NaSb3O4Br2 (#38)
functional: r2SCAN shifted to the HSE06 gap
refractive index at long wavelengths: 2.30
electronic permittivity: 5.30
refractive index at 589 nm: 2.42
birefringence at long wavelengths: 0.148
birefringence at 589 nm: 0.168
onset of direct absorption at 1 per μm: 3.46 eV

Pd2PtAu8 (#12)
functional: r²SCAN
unscreened plasma energy of free electrons: 6.10 eV
least unscreened plasma energy over polarisations: 5.70 eV
lowest plasmon: 22.61 eV
plasmonic quality −ε1/ε2 at 633 nm: 0.47
sunlight absorbed by an opaque piece: 33 %
daylight through a 10 nm film: 29 %

Sc5CoPd4 (#123)
functional: r²SCAN
formation energy: -0.79 eV/atom

Sc2Ir2Zn (#71)
functional: r²SCAN
interband ε2 (3 eV): 17
interband ε2 (5 eV): 9.0

HfFe5B2 (Immm)
functional: HSE06
theoretical band gap: 0.00 eV

Ta2TiPt2Se10 (#1), neutral Se self-interstitial, 30-atom host supercell
functional: r2SCAN+D3(BJ)
largest shift of a host atom: 0.445 Å

NbP2Se8 (#118)
functional: r2SCAN+rVV10
bulk over shear modulus: 3.07
longitudinal sound speed: 2.35 km/s
transverse sound speed: 1.12 km/s
mean sound speed: 1.26 km/s
Debye temperature: 124 K
minimum lattice thermal conductivity: 0.28 W/(m K)

ordered Cd0.75Hg0.25Te (#25)
functional: HLE17
theoretical widest gap near the Fermi level: 0.867 eV
theoretical gap between filled and empty levels: 0.867 eV
expt.: Cd0.75Hg0.25Te (alloy, F-43m): optical gap = 1.03 eV (film, electrodeposited, annealed at 300 C, optical absorption)

KRhSeS (#160)
functional: r²SCAN
energy above hull: 20 meV/atom
cohesive energy: 3.83 eV/atom
density: 4.86 g/cm³

Rb3Ag2NiCl8 (#164)
functional: r2SCAN+U+rVV10
spin polarisation of current: 100 %

WO2 (Fm-3m)
functional: r2SCAN+U
density: 11.78 g/cm³
expt.: WO2 (monoclinic, P21/c): density = 10.82 g/cm³ (X-ray density)

SrY2O4 (#227)
functional: GGA-PBEsol
lowest optical phonon at the zone centre (negative if imaginary): 102.0 cm⁻¹
mean electronic relative permittivity: 3.796
mean lattice thermal conductivity at 300 K: 12.63 W/(m K)
mean lattice thermal conductivity at 300 K with a single isotope of each element: 12.64 W/(m K)
long-wavelength refractive index (mean over directions): 1.948
birefringence (extraordinary less ordinary index): 0.000
expt.: SrY2O4 (Pnma): thermal conductivity = 7.6 W/(m K) (polycrystal, 99% dense, 300 K, laser flash with DSC heat capacity)